Simulation summary

Sc₂GaN₃ [P3̄m1, no. 164] | DFT-PBE | calculated widest DOS gap near the Fermi level E_F: 0.789 eV | calculated electronic gap between occupied and empty levels: 0.789 eV
Sr4Se3S [Pm-3m], neutral S vacancy, 32-atom cell | DFT-PBE | calculated widest DOS gap near the Fermi level E_F: 1.977 eV | calculated electronic gap between occupied and empty levels: 0.094 eV
Rb₃As₅O₉ [P31m, no. 157], Si dopant on an As site (Si_As) (site 1 of 2), 1-in-10 replacement | DFT-PBEsol | calculated widest DOS gap near the Fermi level E_F: 1.503 eV | calculated electronic gap between occupied and empty levels: 1.503 eV
Mo4SeTe7 [P3m1], I substituting for Te (site 3 of 7), 1 in 21 | rev-vdW-DF2 (remark: doubtful: the moment doesn't fit the electron count, so bands are partly filled on this k-mesh) | calculated widest DOS gap near the Fermi level E_F: 0.233 eV | calculated electronic gap between occupied and empty levels: 0.000 eV
WSSe, Bi dopant on a Se site (Bi_Se) in a sheet, 25% Bi doping | DFT-r2SCAN | calculated widest DOS gap near the Fermi level E_F: 1.109 eV | calculated electronic gap between occupied and empty levels: 0.000 eV
monoclinic gallium sesquioxide | DFT-PBEsol | calculated widest DOS gap near the Fermi level E_F: 2.207 eV | calculated electronic gap between occupied and empty levels: 2.207 eV [expt.: band gap 4.56 eV (monoclinic beta, ceramic, UV-vis absorption)]
SnGeS2Se2, sheet | MS2 | calculated widest DOS gap near the Fermi level E_F: 0.732 eV | calculated electronic gap between occupied and empty levels: 0.732 eV
ordered Ge₀.₂₅Si₀.₇₅ [P3m1, no. 156] | HSEsol | calculated widest DOS gap near the Fermi level E_F: 1.092 eV | calculated electronic gap between occupied and empty levels: 1.092 eV
ordered Sn₀.₅Ge₀.₅BrI [P2/m, no. 10], Ga dopant on a Sn site (Ga_Sn), 1-in-4 replacement | DFT (LDA) | calculated widest DOS gap near the Fermi level E_F: 1.139 eV | calculated electronic gap between occupied and empty levels: 0.000 eV
magnesium telluride (MgTe) [P6₄22, no. 181], neutral Te vacancy defect (Vac_Te), 24 atoms/cell | PBE0@PBE | calculated widest DOS gap near the Fermi level E_F: 1.543 eV | calculated electronic gap between occupied and empty levels: 1.543 eV [expt.: undoped MgTe (phase not stated): band gap 3.49 eV]
ordered Hg₀.₂₅Zn₀.₇₅S₀.₅Se₀.₅ [Cm, no. 8] | DFT-PBE | calculated widest DOS gap near the Fermi level E_F: 0.715 eV | calculated electronic gap between occupied and empty levels: 0.715 eV
AlBN2 [P3m1], Ge substituting for Al, 1 in 9 | WC | calculated widest DOS gap near the Fermi level E_F: 3.471 eV | calculated electronic gap between occupied and empty levels: 0.000 eV
orthorhombic magnesium silicon nitride | HSE06@PBE | calculated widest DOS gap near the Fermi level E_F: 5.353 eV | calculated electronic gap between occupied and empty levels: 5.353 eV [expt.: band gap 5.6 eV (wurtzite-type superstructure, orthorhombic, powder, X-ray absorption and emission spectroscopy)]
PbFCl-type zirconium oxide sulfide | DFT-PBEsol | calculated widest DOS gap near the Fermi level E_F: 0.690 eV | calculated electronic gap between occupied and empty levels: 0.690 eV
Mg₂ZnO₃ [P2/m, no. 10] | HSE06@PBE | calculated widest DOS gap near the Fermi level E_F: 4.811 eV | calculated electronic gap between occupied and empty levels: 4.811 eV
ordered Ge₀.₅Si₀.₅O₂ [Pc, no. 7], neutral H interstitial (Hᵢ), 24 atoms/cell | HSE06@PBE | calculated widest DOS gap near the Fermi level E_F: 3.176 eV | calculated electronic gap between occupied and empty levels: 1.725 eV | total magnetic moment per cell: 1 μ_B | maximum local spin moment: 0.234 μ_B
WSe2, Br substituting for Se in a sheet, 1 in 24 | DFT-PBE | calculated widest DOS gap near the Fermi level E_F: 1.432 eV | calculated electronic gap between occupied and empty levels: 0.000 eV
Ba₂CaMoO₆ [I4/m, no. 87] | HSE06+D3(BJ)-ATM | calculated widest DOS gap near the Fermi level E_F: 3.538 eV | calculated electronic gap between occupied and empty levels: 3.538 eV
layered lithium niobite | HSE03 | calculated widest DOS gap near the Fermi level E_F: 2.194 eV | calculated electronic gap between occupied and empty levels: 2.194 eV
Zn5S3Se2 [Cm], neutral S vacancy (site 3 of 3), 30-atom cell | DFT-r2SCAN | calculated widest DOS gap near the Fermi level E_F: 1.837 eV | calculated electronic gap between occupied and empty levels: 1.837 eV
ordered Sc₀.₅Al₀.₅N [P4/mmm, no. 123] | DFT-HSE06 | calculated widest DOS gap near the Fermi level E_F: 1.824 eV | calculated electronic gap between occupied and empty levels: 1.824 eV
GeO2 [C2/m] | DFT-PBE | calculated widest DOS gap near the Fermi level E_F: 1.349 eV | calculated electronic gap between occupied and empty levels: 1.349 eV [expt.: GeO2 (rutile, P42/mnm): optical gap 5.35 eV (direct-allowed transition)]
Si2N2O [Cmc21], Bi substituting for Si, 1 in 12 | HSE06@PBE | calculated widest DOS gap near the Fermi level E_F: 3.132 eV | calculated electronic gap between occupied and empty levels: 1.188 eV | total magnetic moment per cell: 1 μ_B | maximum local spin moment: 0.179 μ_B
AgCu₃O₂ [R3̄m, no. 166], neutral H interstitial (Hᵢ), 24 atoms/cell | DFT-PBEsol | calculated widest DOS gap near the Fermi level E_F: 0.554 eV | calculated electronic gap between occupied and empty levels: 0.000 eV
Cd₅ZnS₅Se [P3m1, no. 156], In dopant on a Cd site (In_Cd) (site 2 of 5), 1-in-20 replacement | DFT-r2SCAN (remark: doubtful: the moment doesn't fit the electron count, so bands are partly filled on this k-mesh) | calculated widest DOS gap near the Fermi level E_F: 0.975 eV | calculated electronic gap between occupied and empty levels: 0.000 eV
rutile TiO2 [P42/mnm] | PW91 | calculated widest DOS gap near the Fermi level E_F: 1.867 eV | calculated electronic gap between occupied and empty levels: 1.867 eV [expt.: band gap 3.06 eV (rutile)]
Sn₃S₄Se₂ [P3̄m1, no. 164] | DFT-HSE06 | calculated widest DOS gap near the Fermi level E_F: 1.180 eV | calculated electronic gap between occupied and empty levels: 1.180 eV
ordered Hg₀.₂₅Zn₀.₇₅Te [Amm2, no. 38], Sb dopant on a Te site (Sb_Te) (next to 2 Hg and 2 Zn), 12.5% Sb doping | DFT (LDA) | calculated widest DOS gap near the Fermi level E_F: 0.399 eV | calculated electronic gap between occupied and empty levels: 0.000 eV
hafnium(IV) carbide (HfC) [P6₃mc, no. 186] | B3LYP | calculated widest DOS gap near the Fermi level E_F: 2.046 eV | calculated electronic gap between occupied and empty levels: 2.046 eV
ordered YSc₀.₅Al₀.₅N₂ [R3̄m, no. 166], C dopant on a N site (C_N) (next to 3 Al and 3 Y), 1-in-16 replacement | r²SCAN0 | calculated widest DOS gap near the Fermi level E_F: 1.897 eV | calculated electronic gap between occupied and empty levels: 1.897 eV | total magnetic moment per cell: 1 μ_B | maximum local spin moment: 0.475 μ_B
GeS, neutral S-on-Ge antisite in a sheet, 32-atom cell | HSE03 | calculated widest DOS gap near the Fermi level E_F: 2.033 eV | calculated electronic gap between occupied and empty levels: 2.033 eV
ordered Ga₀.₅Al₀.₅P₀.₇₅As₀.₂₅ [Amm2, no. 38] | rSCAN | calculated widest DOS gap near the Fermi level E_F: 1.653 eV | calculated electronic gap between occupied and empty levels: 1.653 eV